{"formula": "monoclinic As2 Rb3 S8 Y1", "sg": "#4", "xc": "r2SCAN+rVV10", "electrons per atom (filled shells, S 3p)": 4.7, "band centre from the valence band top (filled shells, S 3p) [eV]": -1.92}
{"formula": "orthorhombic Co1 Mg2 Ru1 Sb2", "sg": "#72", "xc": "r2SCAN", "mean Bader basin volume (Mg) [Å³]": 6.3, "mean Bader basin volume (Co) [Å³]": 15.5, "mean Bader basin volume (Ru) [Å³]": 21.4, "mean Bader basin volume (Sb) [Å³]": 31.8}
{"formula": "trigonal O8 P2 Pd1 Sr1", "sg": "#147", "xc": "r2SCAN", "elastic constant (C11) [GPa]": 141, "elastic constant (C12) [GPa]": 31.5, "elastic constant (C13) [GPa]": 44.8, "elastic constant (C33) [GPa]": 90.9, "elastic constant (C44) [GPa]": 52.8, "elastic constant (C14) [GPa]": 11.5}
{"formula": "cubic Cr1 V1 W2", "sg": "#225", "xc": "r2SCAN", "unscreened plasma energy of free electrons [eV]": 6.57, "lowest plasmon [eV]": 12.30, "sunlight absorbed by an opaque piece [%]": 36, "daylight through a 10 nm film [%]": 15, "mean interband ε2 from 800 to 2500 nm": 41}
{"formula": "cubic neodymium zirconium oxide", "sg": "#227", "xc": "r2SCAN", "formation energy [eV per atom]": -3.75, "experimental value": "formation enthalpy = -967.24 kcal/mol (298 K)"}
{"formula": "tetragonal Al4 Ru5 Sc1", "sg": "#123", "case": "99Ru Mössbauer spectrum", "xc": "r2SCAN", "mean isomer shift against Ru metal [mm/s]": -0.34}
{"formula": "rhombohedral Ir1 Mg1 O6 Rh2", "sg": "#146", "xc": "r2SCAN", "mean Bader basin volume (Mg) [Å³]": 4.6, "mean Bader basin volume (Rh) [Å³]": 11.9, "mean Bader basin volume (Ir) [Å³]": 12.0, "mean Bader basin volume (O) [Å³]": 10.8}
{"formula": "monoclinic cobalt diphosphide(010) slab", "sg": "#14", "case": "top layer P, then Co, from the bulk band edges", "xc": "HSE06", "surface electron affinity [eV]": 5.14}
{"formula": "chalcopyrite silver gallium disulfide", "sg": "#122", "case": "r2SCAN-optimized structure", "xc": "GLLB-SC", "theoretical least direct gap [eV]": 2.31, "experimental value": "band gap = 2.73 eV"}
{"formula": "double perovskite barium zinc tungstate", "case": "r2SCAN-optimized structure", "xc": "HISS", "theoretical least direct gap [eV]": 5.26}
{"formula": "tetragonal Ge1 Sb2 Ti5", "sg": "#140", "xc": "r2SCAN", "density [g/cm³]": 6.57, "energy above competing phases [meV/atom]": -23, "cohesive energy [eV/atom]": 4.71, "states at Fermi level [per eV per atom]": 0.80}
{"formula": "trigonal Al1 Be3 N7 Ti4", "sg": "#156", "xc": "r2SCAN", "shear modulus [GPa]": 175, "Young's modulus [GPa]": 427}
{"formula": "tetragonal zinc diarsenide", "sg": "#141", "xc": "r2SCAN+rVV10", "volume [Å³ per atom]": 22.4, "experimental value": "ZnAs2 (P21/c): volume = 23.29 Å³/atom (diffraction)"}
{"formula": "ZnGaPS", "sg": "R3m", "xc": "TASK", "theoretical excess of the least direct gap over the band gap in TASK [eV]": 0.43}
{"formula": "wurtzite aluminium antimonide", "case": "-2.25% biaxial strain parallel to (0001)", "xc": "PET-MAD-S 1.6 (machine-learned potential)", "volume [Å³ per atom]": 28.6, "experimental value": "unstrained AlSb (F-43m): volume = 28.86 Å³/atom (diffraction)"}
{"formula": "triclinic As2 Ge1 O7", "sg": "#2", "xc": "r2SCAN", "electron effective mass [electron masses]": 0.46}
{"formula": "hexagonal molybdenum(IV) telluride", "sg": "#187", "xc": "r2SCAN + SOC", "valence spin splitting [meV]": 230, "conduction spin splitting [meV]": 15}
{"formula": "orthorhombic Cd1 Hg2 Se2 Te1", "sg": "#36", "xc": "r2SCAN + SOC", "remark": "The undoped crystal's own electrons and holes change the coefficient by 10 μV/K or more up to 10¹⁹ per cm³ at 300 K, up to 10²⁰ at 600 K and up to 10²⁰ at 900 K, and the second set's often at heavier doping and lower temperature too. Those values, of which some even have their sign reversed, hang on the gap, and on giving electrons and holes the same relaxation time. r2SCAN usually makes a gap too narrow. HSE06 gives these bands a gap of 0.29 eV", "undoped conductivity over relaxation time (c, 300 K) [×10¹⁸ per Ω m s]": 0.43, "undoped conductivity over relaxation time (c, 600 K) [×10¹⁸ per Ω m s]": 1.3, "undoped conductivity over relaxation time (c, 900 K) [×10¹⁸ per Ω m s]": 2.5}
{"formula": "RbCuUSe3", "sg": "Cmcm", "xc": "r2SCAN+rVV10", "mean Bader basin volume (Rb) [Å³]": 27.3, "mean Bader basin volume (Cu) [Å³]": 14.6, "mean Bader basin volume (U) [Å³]": 20.4, "mean Bader basin volume (Se) [Å³]": 33.8}
{"formula": "In8SbAs7", "sg": "F-43m", "case": "at 600 K", "xc": "r2SCAN+rVV10", "median free path (heat carriers) [nm]": 150, "median speed (heat carriers) [km/s]": 2.2, "median lifetime (heat carriers) [ps]": 82}
{"formula": "trigonal Ca1 Ir1 O6 Sc1(101̄0) slab", "sg": "#163", "case": "top layer Sc (out of ScIrO₂), then 2 O, IrO₂ (out of ScIrO₂) and 2 O", "xc": "r2SCAN", "work function [eV]": 5.31}
{"formula": "FeSi-type osmium monosilicide", "case": "r2SCAN-optimized structure", "xc": "G0W0 and the Wannier-Mott model, for the lowest exciton, which may be dark or indirect", "remark": "with the binding by the Wannier–Mott model", "theoretical optical gap [eV]": 0.75, "experimental value": "band gap = 0.34 eV (direct)"}
{"formula": "MgPd2PtO6", "sg": "Cmmm", "xc": "r2SCAN + SOC", "remark": "The undoped crystal's own electrons and holes change the coefficient by 10 μV/K or more up to 10²⁰ per cm³ at 300 K, up to 10²⁰ at 600 K and up to 10²¹ at 900 K, and the second set's often at heavier doping and lower temperature too. Those values hang on the gap, and on giving electrons and holes the same relaxation time. r2SCAN usually makes a gap too narrow. HSE06 gives these bands a gap of 0.32 eV", "undoped carriers of each sign (300 K) [per cm³]": 5.3e+19, "undoped carriers of each sign (600 K) [per cm³]": 2.4e+20, "undoped carriers of each sign (900 K) [per cm³]": 4.9e+20}
{"formula": "coesite (silicon(IV) oxide)", "case": "phosphorus at the silicon position, 8f position, fractional coordinates 0.22, 0.41, 0.46, synthesis conditions most favouring the defect", "xc": "r2SCAN with HSE06 band edges", "formation energy with Fermi level in mid gap [eV]": 0.42}